First-principles data

Formula  Space group  System  Theory  Remark  Heat of formation [eV per atom]  experiment
Sr4Ag9In13  P-6m2, no. 187  -  DFT-r2SCAN  -  -0.31  -
MoWCoNi  P4/nmm  1 + 1 superlattice  SCAN+rVV10  doubtful: it includes the strain energy of another functional's geometry  0.06  -
demicheleite-(Cl) (BiSCl)  Pnma, no. 62  -  HSE06, corrected for spin-orbit coupling  it relaxed far from the starting structure  -0.57  formation enthalpy = -207.5 kJ/mol (powder, 298 K, decomposition pressure measurements)
BaV2F7  P2_1/c, no. 14  -  r2SCAN+U  -  -3.49  -
K4(O2)F6  P-1  -  DFT-r2SCAN  -  -1.93  -
Cs2AuPO4  Cc  -  DFT-r2SCAN  -  -1.93  -
Rb2GaNpS5  Cmc2_1, no. 36  -  r2SCAN+rVV10  -  -1.31  -
Cu4(SO4)Te  P2_13, no. 198  -  MS2  -  -0.55  -